[r2SCAN] NiPt6Cu (space group P4/mmm): states at Fermi level with spin-orbit coupling = 0.82 per eV per atom, cohesive energy with spin-orbit coupling = 5.02 eV/atom
[rMS-RPBEl] hexagonal intermetallic U2Nb (space group P6/mmm): volume = 18 Å³/atom
[r2SCAN+rVV10] rhombohedral TlPaS3 (thallium protactinium sulfide) (space group R-3): volume = 30 Å³/atom
[r2SCAN+rVV10] orthorhombic La2RuC (lanthanum ruthenium carbide) (space group Immm): layer spacing in the crystal = 7.18 Å, shortest contact between layers = 4.53 Å
[HSE06+SOC] monoclinic BaPt(SO4)2 (space group C2/m), p-type conduction (remark: The holes are so heavy that they may hop rather than move in bands, which the calculation assumes): Seebeck coefficient at 600 K (doping 1e+18 per cm³) = 781 μV/K, Seebeck coefficient at 600 K (doping 1e+19 per cm³) = 582 μV/K, Seebeck coefficient at 600 K (doping 1e+20 per cm³) = 383 μV/K, Seebeck coefficient at 600 K (doping 1e+21 per cm³) = 179 μV/K
[r2SCAN] cubic U4Os7Ge6 (uranium osmium germanide) (space group Im-3m): formation energy = -0.4 eV/atom
[r2SCAN] trigonal AcGaRuO6 (actinium gallium ruthenium oxide) (space group P-31c), Ru-99 Mossbauer data: isomer shift against Ru metal (Ru) = 0.32 mm/s, quadrupole coupling (Ru) = -0.98 mm/s, field gradient Vzz (Ru) = -12.7 ×10²¹ V/m², field gradient's asymmetry (Ru) = 0.14
[GW (G₀W₀@HSE06)] ScAl3C3 (space group P63/mmc): calculated band gap = 1.1 eV
[optB88-vdW] tetragonal intermetallic VCuGa2 (space group P4/mmm): bulk modulus = 133 GPa
[PBEsol] YCuP (yttrium copper phosphide), slab model of the (11-20) surface, about 8 Å thick (on the ordered crystal's own axes), with Co for the outermost Cu: mean distance to the nearest neighbour = 2.392 Å, height between the outermost atoms = 5.839 Å, distance from a replaced site to the nearest atom of the rest of the film = 2.134 Å
[r2SCAN+SOC] trigonal SnSb4Te7 (space group P-3m1): valence spin splitting = 0.00 meV, valence spin splitting coefficient α = 0.00 eV Å, conduction spin splitting = 0.00 meV, conduction spin splitting coefficient α = 0.00 eV Å
[r2SCAN] monoclinic Ag2HgSiTe2Se2 (space group C2), (1 0 0) surface plane: surface energy = 0.2 J/m2
[r2SCAN] tetragonal intermetallic HfTiTa2Re4 (space group P4/mmm): shear modulus = 122 GPa, Young's modulus = 316 GPa
[r2SCAN] selenospinel CuRh2Se4: density = 7.11 g/cm³, energy above competing phases = -40 meV/atom, cohesive energy = 4.04 eV/atom, states at Fermi level = 0.75 per eV per atom
[r2SCAN+rVV10] HfSeS on MoTe2: binding energy = 15.4 meV/Å², spacing = 3.59 Å, interface dipole = 0.114 eV
[r2SCAN+rVV10 with HSE06 band edges] TaRuSb (100) covered by KPrS2 (10-14) (remark: 4f levels left out): valence offset (film less substrate) = -2.13 eV, conduction offset (film less substrate) = -0.30 eV
[PBEsol] Ba2CdWO6 (space group I4/m), at 6 GPa (remark: without LO-TO splitting): highest zone-center phonon = 848 cm-1 [expt.: Ba2CdWO6 (Fm-3m) at ambient pressure: highest zone-centre phonon = 845 cm⁻¹ (powder, Raman)]
[r2SCAN+U+rVV10] monoclinic Rb2CoI4 (rubidium cobalt iodide) (space group P21/m): mean Bader basin volume (Rb) = 30.3 Å³, mean Bader basin volume (Co) = 15.2 Å³, mean Bader basin volume (I) = 54.3 Å³
[r2SCAN] trigonal HfRu4VN6 (hafnium ruthenium vanadium nitride) (space group P3m1): formation energy = -0.1 eV/atom
[r2SCAN] hexagonal intermetallic TaCoGa (space group P-6m2): plasma frequency = 4.56 eV, rms Fermi velocity = 4.54 ×10⁵ m/s, resistivity times mean free path = 11.2 ×10⁻¹⁶ Ω m², lowest plasma frequency = 3.86 eV, highest plasma frequency = 5.70 eV, resistivity times mean free path along best axis = 6.81 ×10⁻¹⁶ Ω m²
[r2SCAN+U] cubic RbNiF3 (space group Pm-3m): electron density of states mass = 5.2 m_e, effective density of conduction states at 300 K = 3e+20 per cm³, distance to the next conduction band of its spin = 0.32 eV, hole mass = 12 m_e, hole density of states mass = 21 m_e, effective density of valence states at 300 K = 2.5e+21 per cm³
[r2SCAN] tetragonal intermetallic YHfSn (space group I4/mmm): density = 8.25 g/cm³, energy above competing phases = 47 meV/atom, cohesive energy = 5.18 eV/atom, states at Fermi level = 0.58 per eV per atom
[r2SCAN] monoclinic GePN3 (space group P21) (remark: signs depend on the cell's orientation): ions' part of the Pockels coefficient (r22) = 0.71 pm/V, ions' part of the Pockels coefficient (r43) = -0.19 pm/V, ions' part of the Pockels coefficient (r12) = -0.82 pm/V, ions' part of the Pockels coefficient (r32) = 0.06 pm/V, ions' part of the Pockels coefficient (r63) = 0.24 pm/V, ions' part of the Pockels coefficient (r61) = -0.12 pm/V
[G₀W₀@r2SCAN] rhombohedral ZnAlSbTe (space group R3m), start: r²SCAN: least direct gap by G0W0 from r2SCAN = 2.28 eV, excess of the least direct gap over the band gap by G0W0 from r2SCAN = 0.00 eV
[r2SCAN] tetragonal intermetallic Hf4AgAu (space group P4/mmm): electrons per atom (filled shells, Hf 5d) = 3.1, band centre from the Fermi level (filled shells, Hf 5d) = -1.83 eV, electrons per atom (filled shells, Ag 4d) = 9.7, band centre from the Fermi level (filled shells, Ag 4d) = -5.44 eV, electrons per atom (filled shells, Au 5d) = 9.5, band centre from the Fermi level (filled shells, Au 5d) = -5.39 eV
[r2SCAN with HSE06 band edges] cubic Zn4P6ON12 (space group I-43m), O_N center, in equilibrium with the phases into which the crystal would decompose: formation energy with Fermi level at valence band top (charge +1) = -1.70 eV, formation energy with Fermi level at valence band top (charge 0) = 2.00 eV, formation energy with Fermi level at valence band top (charge -1) = 6.34 eV
[r2SCAN] tetragonal intermetallic Ti3Fe2In (space group P4/mmm): electrons per atom (filled shells, In 5p) = 2.6, band centre from the Fermi level (filled shells, In 5p) = -3.20 eV
[MACE-MPA-0 (machine-learned potential)] monoclinic CsScH2P2O8 (space group P21/c), +4.5% uniaxial strain along [100], other dimensions held: energy relative to the unstrained cell = 7.768 meV/atom, uniaxial stress, positive in tension = 4.046 GPa
[r2SCAN] tetragonal intermetallic ZrZn2Sn (space group P4/mmm), (1 1 1) surface plane: surface energy = 1.1 J/m2
[r2SCAN] YTi2Zn9 (space group R-3m): formation energy = -0.3 eV/atom
[r2SCAN+U] Mn3O2F4 (space group C2): resistivity times mean free path along worst axis = 223 ×10⁻¹⁶ Ω m², spin polarisation of current = 100 %
[a model fitted to full electron-phonon transport (PBEsol, on bands fitted to HSE06's)] trigonal Sm2O2S (space group P-3m1): best power factor with holes, as a mean over directions, by a model fitted to full matrix elements = 5.5 μW/(cm K²), best power factor with electrons, as a mean over directions, by a model fitted to full matrix elements = 4.8 μW/(cm K²)